formula  symmetry  method  volume [Å³ per atom]  experiment
YLuAu6  Pmm2  PBEsol  19  -
tetragonal Ni2B  I4/mcm  r2SCAN+rVV10  8  volume = 8.82 Å³/atom (diffraction)
rhombohedral TlNi2SbO6  R3  r2SCAN+U  11  -
hexagonal IrZn15  P-6m2  r2SCAN  14  -